| compound | space group | system | measured | method | remark | result |
|---|---|---|---|---|---|---|
| Ru3Mn on amorphous HfO2 | - | - | - | r2SCAN with HSE06 band edges | a learned potential made the glass; doubtful | φBp 3.616 eV |
| Zr3Au4 | I4/mmm | - | - | r2SCAN meta-GGA | - | (ρλ)_max (worst transport axis) 84.6 ×10⁻¹⁶ Ω m² |
| Tm2Ni21B6 | Fm-3m | - | - | r2SCAN meta-GGA | - | real permittivity ε′ at 633 nm -4.0; ε″(633 nm) 17 |
| LaRh6Sn3Si | P-6m2 | - | - | r2SCAN meta-GGA | - | unscreened Drude plasma energy 3.05 eV; energy of the lowest-lying plasmon 15.62 eV; solar-weighted absorptance of an optically thick sample 44 %; daylight transmittance of a 10 nm film 22 %; width of the hyperbolic frequency range 0.00 eV; average interband ε₂ between 800 and 2500 nm 35 |
| lanthanum(III) sulfide | P21/m | - | La2S3 (cubic, I-43d): density 4.9 g/cm³ (298 K); La2S3 (phase not stated): cohesive energy 6.04 eV per atom (heats of formation) | r2SCAN+rVV10 | - | energy above the ground-state hull 53 meV/atom; E_coh 6.02 eV per atom; ρ 4.59 g/cm^3 |
| Rh6Al5Si | Immm | - | - | r2SCAN meta-GGA | - | plasma frequency ωp 4.97 eV; r.m.s. Fermi speed 6.17 ×10⁵ m/s; product of resistivity and mean free path 13.4 ×10⁻¹⁶ Ω m²; minimum plasma energy ħω_p 4.05 eV; largest principal plasma frequency 6.28 eV; ρ × λ (best axis) 7.74 ×10⁻¹⁶ Ω m² |
| ZrMo2N4 | P-31m | - | - | r2SCAN meta-GGA | - | ΔHf -1.0 eV per atom |
| Ba2InO3Br | P4/nmm | - | - | r2SCAN meta-GGA | - | bandgap (r2SCAN, SOC not included) 2.53 eV |
| C9H13N5S2 | P-1 | - | - | r2SCAN+rVV10 | - | C24 1.6 GPa; C25 1.7 GPa; C26 -2.1 GPa; C34 -0.6 GPa; C35 4.9 GPa; C36 1.4 GPa |
| Fm-3m K2PdCl6(100) on Pna21 BeSiN2(010) | - | - | - | r2SCAN+rVV10 with HSE06 band edges | - | valence-band offset (K2PdCl6 minus BeSiN2) -0.594 eV; conduction-band offset (K2PdCl6 minus BeSiN2) -4.96 eV |
| Fe3Se8 | R-3 | - | - | r2SCAN meta-GGA | - | B0 50 GPa |
| yttrium monoaluminate perovskite | - | +1% biaxial strain in the (100) plane | unstrained YAlO3 (P63/mmc): volume 12.34 Å³/atom (diffraction) | r2SCAN meta-GGA | - | cell volume per atom 10 Å³/atom |
| wurtzite AlN | P63mc | at 600 K | - | r2SCAN meta-GGA | - | cubic force at classical thermal amplitudes (% of harmonic) 18; percentage of the inverse lifetime of heat-carrying phonons due to four-phonon collisions 5; Wigner coherence term as a percentage of total κL 0.00 |
| MgCd3Te4 | P3m1 | - | - | PBEsol+U | - | calculated minimum direct band gap 0.880 eV |
| Sr2Cu2In3 | C2/m | - | - | r2SCAN meta-GGA | - | volume-specific absorption cross-section σ_abs/V of a small sphere in H₂O (400–700 nm) 20 μm²/μm³; volume-specific absorption cross-section σ_abs/V of a small sphere in H₂O (700–1350 nm) 4.7 μm²/μm³ |
| Ca4Cu3Zn | Pmm2 | - | - | AM05 | - | density of electronic states g(E) within roughly 0.2 eV on either side of the Fermi level 0.591 states/eV per atom |
| Cs2TlYF6 | Fm-3m | - | - | r2SCAN meta-GGA | - | Vzz at the Cs nucleus 0.00 ×10²¹ V/m²; Vzz at the Tl nucleus 0.00 ×10²¹ V/m²; Vzz at the Y nucleus 0.00 ×10²¹ V/m²; Vzz at the F nucleus 0.61 ×10²¹ V/m²; EFG asymmetry parameter η at the F site 0.00 |
| LaPdSiN | P4/nmm | - | - | r2SCAN meta-GGA | - | lightness in the CIE L*a*b* color space 60; CIELAB a* (+ red, − green) -2; b* coordinate in CIELAB colour space 5; chroma C* 5 |
| Sc2RhIn(1 0 2) surface | P4/mmm | - | - | r2SCAN meta-GGA | - | work function Φ 3.8 eV |
| melt-quenched amorphous Si-Mg-O-N (cation ratio Si:Mg = 94:6, N/(N+O) = 0.73) | - | - | - | r2SCAN+rVV10 | a learned potential made the glass; this method failed its lab check; its conductivities tend to be low | harmonic (Allen-Feldman) thermal conductivity at 600 K 1.58 W/mK |
| TlIr2F11 | Ibam | - | - | r2SCAN meta-GGA | - | average Bader volume per Tl atom 30.6 Å3; average Bader volume per Ir atom 11.0 Å3; average Bader volume per F atom 15.3 Å3 |
| Au4Si | Im-3m | - | - | r2SCAN meta-GGA | - | wavelength of the reflectance dip 620 nm; dip reflectivity R_dip 64 % |
| trilithium heptaphosphide | P212121 | C atom occupying a P lattice site, site 4a at 0.03 0.93 0.23, in the growth that favours it most | - | r2SCAN with HSE06 band edges | - | defect formation energy with EF halfway between the VBM and CBM 1.93 eV |
| GaAlO3 | R-3 | - | - | r2SCAN meta-GGA | - | ρ 5.30 g/cm^3; E_coh 5.68 eV per atom |
| Ca3Y2TaN6 | C2/m | - | - | r2SCAN meta-GGA | metallic, and in good metals electrons carry most of the heat | B/G 1.57; speed of sound (longitudinal) 7.02 km s⁻¹; transverse speed of sound 4.12 km s⁻¹; Debye velocity 4.57 km s⁻¹; Debye temperature (ΘD) 566 K; κ_min 1.5 W/mK |
| Sr2P2S6 | P21/c | CB electrons | - | r2SCAN + SOC | - | (S²σ/τ)_max at T = 300 K subject to abs(S) ≥ 100 μV/K 9.2 ×10¹⁰ W/(m K² s) |
| Dy5Ir4Si10 | P4/mbm | - | - | r2SCAN meta-GGA | - | ΔHf -1.0 eV per atom |
| V2MoSe8 | Cmm2 | - | - | r2SCAN meta-GGA | - | ρ 4.014 g/cm^3; ⟨dNN⟩ 2.277 Å; lattice parameter along the a axis 4.614 Å; lattice parameter b 23.59 Å; cell length c 6.306 Å; average Se-site bond length (first coordination sphere) 2.409 Å |
| YAuNi | Imma | - | - | MACE-MPA-0 (machine-learned potential) | - | cell volume per atom 18 Å³/atom |
| carborundum | P6222 | - | SiC (6H, P63mc): static permittivity 9.6 (298 K) | r2SCANh | - | static dielectric constant κ 18 |
| Fe2Pt3Ni | P4/mmm | (110) surface, 5.7 Å film | - | PBEsol+DMFT | - | maximum long-time d-shell magnetic moment in the paramagnetic phase 2.930 Bohr magnetons; largest equal-time local magnetic moment of any d shell 3.051 Bohr magnetons |
| C6H6N2O2 | P21/c | - | - | r2SCAN+rVV10 | - | calculated Eg^dir 1.48 eV |